Calculated properties

Calculations on In3Ga5Se5S3 in P3m1 (+1.5% biaxial strain in the (0001) plane) with r2SCAN+D3(BJ) (remark: without LO-TO splitting) yield a maximum zone-center phonon frequency (no LO-TO splitting) of 311 1/cm.
Calculations on Cr2 Cu1 Rh3 in P4/mmm with SevenNet-0 (machine-learned potential) (remark: without LO-TO splitting) yield a maximum zone-center phonon frequency (no LO-TO splitting) of 271 1/cm.
With SevenNet-l3i5 (machine-learned potential), we obtain for Ca1 Li1 S3 Y1 in C2/m (remark: without LO-TO splitting) a maximum zone-center phonon frequency (no LO-TO splitting) of 386 1/cm.
Calculations on cubic perovskite AgMgF3 with r2SCAN (remark: has imaginary modes; without LO-TO splitting) yield a maximum zone-center phonon frequency (no LO-TO splitting) of 542 1/cm.
With r2SCAN+rVV10, we obtain for B2 H12 Li2 N2 in P2_12_12_1 (remark: without LO-TO splitting) a maximum zone-center phonon frequency (no LO-TO splitting) of 3470 1/cm.
With r2SCAN+D3(BJ), we obtain for ZrSeTe in P-3m1 (remark: without LO-TO splitting) a maximum zone-center phonon frequency (no LO-TO splitting) of 248 1/cm.
With r2SCAN, we obtain for Li16 N8 O1 Ta2 in R-3 (remark: without LO-TO splitting) a maximum zone-center phonon frequency (no LO-TO splitting) of 837 1/cm.
Calculations on Ni1 Si1 in P4/nmm with PBEsol (remark: without LO-TO splitting) yield a maximum zone-center phonon frequency (no LO-TO splitting) of 416 1/cm. When Ni1 Si1 (Pnma) is measured, the highest zone-centre phonon is 398 cm⁻¹ (film, Raman scattering at room temperature).